Simulation summary

Task: estimate the r²SCAN+rVV10 with HSE06 band edges result for an orthorhombic BaPd(010)/tetragonal CuAlS₂(101) stack (remark: this method failed a lab check: a barrier's change between two metals on one substrate).
Answer: electron injection barrier 0.66 eV and hole injection barrier 2.48 eV

Q: What does hybrid DFT (HSE06) give for UPd2Si2 (I4/mmm)?
A: The V/N is 17.3 Å³ per atom.
Experimentally, it has a volume of 17.67 Å³/atom (diffraction).

Q: What does r²SCAN with HSE06 band edges give for N replacing O in tetragonal CuGaO₃SSr₂ (P4/nmm) (Wyckoff 4f, x = 0.75, y = 0.25, z = 0.29) (remark: further charges may be stable)?
A: The (0/-) CTL above the VBM is 0.53 eV and the (0/-) CTL below the CBM is 1.53 eV.

Task: estimate the r²SCAN+U result for scheelite-type calcium molybdenum oxide (I4₁/a).
Answer: E_f -2.66 eV/atom
Experiment gives CaMoO4 (I41/a) a formation enthalpy of -372.3 kcal/mol (298 K).

Q: What does DFT (PBEsol) give for orthorhombic Co₃Cr₂Ir₃ (Fmmm) (+1.5% strain applied along the [100] axis) (remark: doubtful)?
A: The computed band gap is 0.00 eV.

Task: estimate the DFT (r2SCAN) result for orthorhombic HfMn₁₀Si₂ (Cmcm).
Answer: Hf 5d orbital occupancy per atom 3.2, centroid of the occupied Hf 5d PDOS (E_F = 0) -2.29 eV, Mn 3d orbital occupancy per atom 5.7, centroid of the occupied Mn 3d PDOS (E_F = 0) -2.83 eV, Si 3p orbital occupancy per atom 3.4 and centroid of the occupied Si 3p PDOS (E_F = 0) -4.22 eV

Q: What does DFT (r2SCAN) give for the orthorhombic K₂HgCl₄·H₂O (010) surface (Pbam) (outermost layer KCl₂, subsurface K)?
A: The vertical relaxation of surface chlorine (negative towards the centre of the slab) is -0.03 angstrom and the vertical relaxation of surface potassium (negative towards the centre of the slab) is -0.26 angstrom.

Q: What does DFT (r2SCAN) give for BaZnV2O7 (P21/c) (at 300 K)?
A: The third- to second-order force ratio F_3/F_2 in percent at classical thermal displacements is 15, the 4ph percentage of the scattering rate of heat-carrying modes is 22 and the 100 × κ_C/(κ_P + κ_C) is 48.

Q: What does DFT (r2SCAN) give for monoclinic HfO₈TaTi₂ (C2/m) ((001) biaxial strain, ε_∥ = +4.5%, ε_⊥ = 0)?
A: The computed band gap is 0.00 eV.

Q: What does r²SCAN+rVV10 give for CrSbS4 (C2/m) (at 600 K)?
A: The third- to second-order force ratio F_3/F_2 in percent at classical thermal displacements is 22, the 4ph percentage of the scattering rate of heat-carrying modes is 8 and the 100 × κ_C/(κ_P + κ_C) is 1.

Q: What does DFT (PBEsol) give for monoclinic Bi₄CdSr₄Zn (Cm) (ε_biax = +3.6% in the (001) plane)?
A: The lowest optical phonon frequency at Γ (imaginary shown as negative) is 37.91 cm⁻¹.

Q: What does r²SCAN+rVV10 give for fcc Au(100) on orthorhombic Al₄CO₄(010), lattice match 3 (remark: this method failed a lab check: work of separation)?
A: The work of interfacial separation is 1.24 J m⁻².

Task: estimate the r²SCAN+U result for monoclinic O₁₀Sr₂W₃ (C2/m).
Answer: hole effective mass along [010] 0.72 m_0 and m_h at 16° to [001] 38 m_0

Task: estimate the r²SCAN + SOC result for electrons in K3SiTe3 (C2/m).
Answer: highest power factor normalised by the relaxation time at 300 K 6.2 ×10¹⁰ W/(m K² s), highest power factor normalised by the relaxation time at 600 K 15 ×10¹⁰ W/(m K² s) and highest power factor normalised by the relaxation time at 900 K 20 ×10¹⁰ W/(m K² s)

Task: estimate the DFT (r2SCAN) result for PdHg4 (Im-3m).
Answer: magnetization M 0.00 μB/atom

Task: estimate the rVV10 result for rhombohedral Ge₄SSe₄Sn (R3m) (remark: doubtful: it includes the strain energy of another functional's geometry).
Answer: E_f -0.30 eV/atom